formula	space group	functional	result	observed
rocksalt indium phosphide (InP)	-	PBEsol	mean linear thermal expansion coefficient at 300 K 16.18 10⁻⁶/K; mean Grüneisen parameter at 300 K 2.101; heat capacity at constant pressure at 300 K 49.70 J/(mol K); entropy at 298.15 K 74.22 J/(mol K)	InP (F-43m): linear thermal expansion coefficient = 4.56 10⁻⁶/K (300 K, handbook value), Grüneisen parameter = 0.6 (high-temperature value, thermal expansion), standard entropy = 59.8 J/(mol K) (298.15 K, evaluated compilation); InP (cubic, F-43m): heat capacity = 45.44 J/(mol K)
K2PdC2	P-3m1	PET-OMAD-S (machine-learned potential)	entropy at 298.15 K 169.40 J/(mol K)	-